Task: estimate the r²SCAN result for RbCdIrBr4Cl2 (C2).
Answer: lattice constant a 6.669 Å, lattice constant b 11.85 Å, lattice constant c 7.520 Å, density 4.371 g/cm³, mean distance to the nearest neighbour 2.552 Å and β of the conventional cell 93.53 °

Task: estimate the r²SCAN result for the (10-11) surface of Mg3Rh4Sb (R-3m) (ending in half a plane of Mg over Rh, Mg, Rh and Sb).
Answer: surface energy 1.90 J/m²

Q: What does r2SCAN+U give for Cu3Mn2O8 (P-1)?
A: The volume is 11.5 Å³ per atom.

Q: What does r²SCAN give for Pd4Ag3Bi (I4/mmm)?
A: The interband ε2 (3 eV) is 8.7 and the interband ε2 (5 eV) is 6.3.

Task: estimate the r²SCAN result for ordered GaP0.6As0.4 (I-4m2).
Answer: lowest optical phonon at the zone centre (negative if imaginary) 68.69 cm⁻¹, mean lattice thermal conductivity at 300 K 37.74 W/(m K), lattice thermal conductivity across the c axis at 300 K 43.08 W/(m K) and mean lattice thermal conductivity at 300 K with a single isotope of each element 38.81 W/(m K)

Task: estimate the r²SCAN result for HoNi10Si2 (P4/nmm).
Answer: interband ε2 (3 eV) 12 and interband ε2 (5 eV) 5.9

Q: What does r2SCAN + SOC give for holes in PdGeO4 (C2/m)?
A: The Seebeck coefficient at 300 K (doping 1e+18 per cm³) is 682 μV/K, the Seebeck coefficient at 300 K (doping 1e+19 per cm³) is 484 μV/K, the Seebeck coefficient at 300 K (doping 1e+20 per cm³) is 290 μV/K and the Seebeck coefficient at 300 K (doping 1e+21 per cm³) is 120 μV/K.

Task: estimate the r²SCAN result for Rb2HfO3 (Cmc21).
Answer: bulk modulus 36 GPa

Q: What does r2SCAN+rVV10 with HSE06 band edges give for Ga_{Ge} in ordered GeSe0.5S0.5 (Pmc21) (2b position, fractional coordinates 0.5, 0.36, 0.25, optimal growth conditions for forming the defect)?
A: The formation energy with Fermi level in mid gap is 0.89 eV.

Task: estimate the PBEsol+DMFT result for Mn3Sn (P4mm).
Answer: largest lasting moment of a d shell in the paramagnet 2.632 μB and largest instantaneous moment of a d shell 3.055 μB

Task: estimate the r²SCAN result for Eu2ZnP2 (Cmc21).
Answer: permittivity at 633 nm (ε1) 9.8 and permittivity at 633 nm (ε2) 3.6

Task: estimate the r²SCAN result for CoSbS (Pbca).
Answer: theoretical band gap 0.65 eV
Experiment gives it an optical gap of 0.62 eV (roughly, below 200 K, by extrapolating the optical absorption edge, on a single crystal).